DFT results

[HSE06] La3ZnAlSe7 (P63): calculated lowest direct bandgap = 2.89 eV, calculated SOC-corrected band gap = 2.54 eV, calculated smallest same-k valence-to-conduction gap with SOC = 2.73 eV
[HSE06] Zn2GaPN4 (I-4): calculated lowest direct bandgap = 4.41 eV, calculated SOC-corrected band gap = 3.88 eV
[HSE06] NiPSe3 (R-3): calculated lowest direct bandgap = 2.50 eV; vs measured: NiPSe3 (C2/m): optical gap = 1.2 eV
[HSE06] K2BeMnCl6 (R32): calculated lowest direct bandgap = 5.45 eV
[HSE06] ordered Sr0.5Ca0.5PbCl4 (P2/m): calculated lowest direct bandgap = 4.50 eV, calculated SOC-corrected band gap = 3.90 eV, calculated smallest same-k valence-to-conduction gap with SOC = 3.90 eV
[HSE06] Mn3OF5 (C2/m): calculated lowest direct bandgap = 1.80 eV
[HSE06] Na4LiReO6 (C2/m): calculated lowest direct bandgap = 3.58 eV, calculated SOC-corrected band gap = 3.51 eV, calculated smallest same-k valence-to-conduction gap with SOC = 3.51 eV
[HSE06] Nd(OH)2F (P21/m) (remark: 4f levels left out): calculated lowest direct bandgap = 6.39 eV, calculated SOC-corrected band gap = 6.38 eV
[HSE06] ZnGaGeN3 (Pna21): calculated lowest direct bandgap = 3.17 eV, calculated SOC-corrected band gap = 3.17 eV, ρ_calc = 6.08 g cm⁻³, E_hull (compound itself excluded from the hull) = 4 meV per atom; vs measured: ZnGaGeN3 (alloy, P63mc): band gap = 3.03 eV (diffuse reflectance)
[HSE06] GaCrF3 (P-1): calculated lowest direct bandgap = 2.16 eV
[HSE06] ordered Cs0.25Rb0.5K0.25Br (P2/m): calculated lowest direct bandgap = 5.47 eV, calculated SOC-corrected band gap = 5.30 eV, calculated smallest same-k valence-to-conduction gap with SOC = 5.30 eV
[HSE06+D3] Cs4TaAsS3 (P1): calculated lowest direct bandgap = 2.78 eV, ρ_calc = 4.68 g cm⁻³
[HSE06] Sn3TeSe2 (Pnma): calculated lowest direct bandgap = 0.85 eV
[HSE06] KNa2AuO2 (Pnnm): calculated lowest direct bandgap = 3.61 eV
[HSE06] FeSe3O9 (Cc): calculated lowest direct bandgap = 2.11 eV
[HSE06] ordered MgGe0.5Si0.5N2 (I-4): calculated lowest direct bandgap = 4.88 eV, calculated SOC-corrected band gap = 4.78 eV
[HSE06] RbHgSe (Pmm2): calculated lowest direct bandgap = 2.59 eV, calculated SOC-corrected band gap = 2.24 eV, calculated smallest same-k valence-to-conduction gap with SOC = 2.46 eV
[r2SCAN] PdIn6Ga2O8 (Fm-3m): calculated lowest direct bandgap = 1.32 eV
[r²SCAN0] magnesium metasilicate (Pbcn): calculated lowest direct bandgap = 7.93 eV, ρ_calc = 3.15 g cm⁻³, E_hull (compound itself excluded from the hull) = 6 meV per atom; vs measured: density = 3.1 g/cm³ (protoenstatite, theoretical density); MgSiO3 (enstatite, Pbca): band gap = 8.8 eV (300 K, normal-incidence specular reflectance)
[HSE06] MgTaMoO6 (P42nm): calculated lowest direct bandgap = 1.94 eV
[HSE06] Rb2NdErTe4 (P2/m) (remark: 4f levels left out): calculated lowest direct bandgap = 1.89 eV
[HSE06] InSnCl3 (R-3): calculated lowest direct bandgap = 3.39 eV, calculated SOC-corrected band gap = 3.33 eV, calculated smallest same-k valence-to-conduction gap with SOC = 3.36 eV
[HSE06] Na2GeTeO6 (P-31c): calculated lowest direct bandgap = 4.94 eV, calculated SOC-corrected band gap = 4.87 eV, calculated smallest same-k valence-to-conduction gap with SOC = 4.93 eV
[HSE06] RbSrSb (P4/nmm): calculated lowest direct bandgap = 1.85 eV, calculated SOC-corrected band gap = 1.71 eV